When ErBiI₆ (space group C2) is calculated with r2SCAN+rVV10, the nearest neighbours (Er–I) is 3.00 Å and the nearest neighbours (Bi–I) is 3.08 Å. We ran GGA-PBEsol on Hf₂MnCo₃ (space group R3̄m) (-1.5% biaxial strain in (0001), no Poisson relaxation) and found that its density of states within about 0.2 eV of the Fermi level is 1.109 states/eV per atom, its spin polarisation near the Fermi level is 7.00 %, its largest spin moment on one atom is 1.683 μB, its orbital moment of the most magnetic element is -0.002 μB, its energy relative to the unstrained cell is 8.585 meV/atom and its mean in-plane stress, positive in tension is -7.217 GPa. When the (10-14) surface of Cr3VO6 (space group R-3) is calculated with r2SCAN+U, the surface energy is 1.58 J/m². When Y₂MgCBi (space group P4/mmm) is calculated with r2SCAN meta-GGA, the unscreened plasma energy of free electrons is 3.56 eV, the least unscreened plasma energy over polarisations is 3.39 eV, the lowest plasmon is 11.95 eV, the sunlight absorbed by an opaque piece is 57 %, the daylight through a 10 nm film is 34 % and the width of hyperbolic range is 0.00 eV. We ran GGA-PBEsol on monoclinic Cu₂SiS₃ (space group Cc) (biaxial ε_∥ = -1.5%, (001) plane) and found that its lowest optical phonon at the zone centre (negative if imaginary) is 69.49 cm⁻¹. We ran r2SCAN meta-GGA on Rb₂PbO₃ (100) (space group Cmc2₁) and found that its surface energy is 0.39 J/m². When BeCN₂ (space group I4̄m2) is calculated with r2SCAN meta-GGA (remark: signs depend on the cell's orientation), the electrons' part of the Pockels coefficient (r13) is 0.50 pm/V and the electrons' part of the Pockels coefficient (r51) is 0.26 pm/V. When HgAtF (space group P-1) is calculated with r2SCAN+rVV10, the volume is 29.1 Å³ per atom. We ran r2SCAN meta-GGA on LiPd2Pb (space group Fm-3m) and found that its states at the Fermi level per eV per atom of its element (Pd 4d) is 0.31, its states at the Fermi level per eV per atom of its element (Pb 6s) is 0.086 and its states at the Fermi level per eV per atom of its element (Pb 6p) is 0.62. When Sc3Ni3Ga (space group Cmcm) is calculated with r2SCAN meta-GGA, the permittivity at 633 nm (ε1) is -1.1 and the permittivity at 633 nm (ε2) is 17. We ran r2SCAN meta-GGA on Mo₂NiIr (space group Pmm2) and found that its hydrostatic bulk modulus is 291 GPa. When NiFeSe₄ (space group C2/m) is calculated with r2SCAN+rVV10, the states at the Fermi level is 0.47 per eV per atom. We ran SevenNet-0 (machine-learned potential) on Rb₂NaFeH₆ (space group P3̄m1) and found that its shear modulus (Hill average) is 7.49 GPa, its Young's modulus (Hill average) is 19.10 GPa, its elastic constant C11 is 21.28 GPa, its elastic constant C12 is 9.90 GPa, its elastic constant C13 is 5.11 GPa and its elastic constant C33 is 50.20 GPa. We ran r2SCAN meta-GGA on Ru-99 Mossbauer data on Sr₂La₄Mg₂RuO₁₂ (space group I4/mmm) and found that its isomer shift against Ru metal (Ru) is -0.28 mm/s. We ran r2SCAN meta-GGA on the Sn–Sn complex (Sn_In–Sn_In) in InGaZnO₄ (space group P2/m) (alloy in an ordered configuration) and found that its binding energy (positive if they attract) (Sn_In(+1) + Sn_In(+1) → Sn_In–Sn_In(+2)) is -0.43 eV. When Sr2GaNbO6 (space group I4/m) is calculated with r2SCAN meta-GGA, the electrons per atom (filled shells, Ga 4s) is 0.5, the band centre from the valence band top (filled shells, Ga 4s) is -6.09 eV, the electrons per atom (filled shells, Ga 4p) is 0.7, the band centre from the valence band top (filled shells, Ga 4p) is -3.87 eV, the electrons per atom (filled shells, Nb 4d) is 2.6 and the band centre from the valence band top (filled shells, Nb 4d) is -3.58 eV. We ran r2SCAN meta-GGA on Sr2IrO4 (space group I41/acd) and found that its mean on site force constant (Sr) is 111 N/m, its mean on site force constant (Ir) is 548 N/m and its mean on site force constant (O) is 159 N/m. We ran r2SCAN meta-GGA on LaMnSiN (space group P4/nmm) and found that its log moment slope with log volume is 1.99 and its hydrostatic bulk modulus is 105 GPa. We ran r2SCAN+rVV10 on ScGe(001) grown on Ca₂Al₂O₅(110) and found that its shortest distance across is 1.98 Å and its interface dipole is 2.06 eV. We ran phonons at Γ and the response to a field (r2SCAN) on rutile-type MgH₂ (temperature: 300, bands: hse06, carriers: electrons, doping: 19) and found that its static permittivity, as AMSET was given it is 9.3 and its polar phonon's effective energy is 125 meV. When Ir₆Zn₅Ga (space group Immm) is calculated with r2SCAN meta-GGA, the permittivity at 633 nm (ε1) is -0.37 and the permittivity at 633 nm (ε2) is 6.2. When bilayer LaI2 is calculated with r2SCAN+rVV10 (remark: this method failed a lab check: normal stiffness), the normal stiffness is 38.7 GPa/nm. We ran HSE06 hybrid DFT on HgGa₂GeAs₄ (space group I4̄) and found that its formation energy is -0.21 eV per atom. We ran SevenNet-0 (machine-learned potential) on PbWF₆ (space group R3̄) and found that its volume is 18.8 Å³ per atom. We ran r2SCAN meta-GGA on Y₂Cu₄Ga₃Si (space group P4̄m2) and found that its field gradient Vzz (Y) is 3.08 ×10²¹ V/m², its field gradient's asymmetry (Y) is 0.50, its field gradient Vzz (Si) is -2.99 ×10²¹ V/m² and its field gradient's asymmetry (Si) is 0.00. When K₃H₂At₃ (space group P1̄) is calculated with r2SCAN shifted to the HSE06 gap + SOC, the refractive index at long wavelengths is 1.79, the electronic permittivity is 3.20, the refractive index at 589 nm is 1.86, the birefringence at long wavelengths is 0.036, the birefringence at 589 nm is 0.040 and the Abbe number is 15. We ran GGA-PBEsol on VMo₂C₂ (112̄0) (space group R3̄m) (7.4 Å thick film) and found that its density of states within about 0.2 eV of the Fermi level is 0.744 states/eV per atom. When Na₂TcI₈ (space group C2/m) is calculated with HSE06 hybrid DFT, the calculated band gap is 1.61 eV. When Sn2Cd2S3Se (space group Pmm2) (on the lattice of Pb2Cd2S3Se) is calculated with HSE06 hybrid DFT, the onset of strong absorption (10 per μm) is 2.307 eV, the reflectance at 589 nm is 25.57 %, the refractive index at 589 nm is 3.020, the extinction coefficient at 589 nm is 0.261, the refractive index at 193 nm is 1.712 and the extinction coefficient at 193 nm is 1.909. When Ge3N2O3 (space group Cmcm) (on the lattice of Ti3N2O3) is calculated with GGA-PBEsol, the calculated smallest direct gap is 1.336 eV. We ran r2SCAN+rVV10 on beta-PbO (space group Pbcm) (biaxial ε_∥ = +2.4%, (100) plane) and found that its lattice constant a is 5.842 Å, its lattice constant b is 5.635 Å, its lattice constant c is 4.834 Å, its density is 9.316 g/cm³, its mean distance to the nearest neighbour is 2.229 Å and its shortest distance from O to its first shell of neighbours is 2.229 Å. Experiment gives PbO (Pbcm) a = 5.891, b = 5.489, c = 4.775 Å (diffraction, on the paper's own axes). Experiment gives unstrained PbO (massicot, Pbcm) a density of 9.641 g/cm³ (300 K, X-ray cell volume). We ran r2SCAN meta-GGA on Ag₄Te₃S₈ (space group R3̄m) and found that its sunlight absorbed by an opaque piece is 59 %, its daylight through a 10 nm film is 28 %, its width of hyperbolic range is 0.00 eV and its mean interband ε2 from 800 to 2500 nm is 4.7.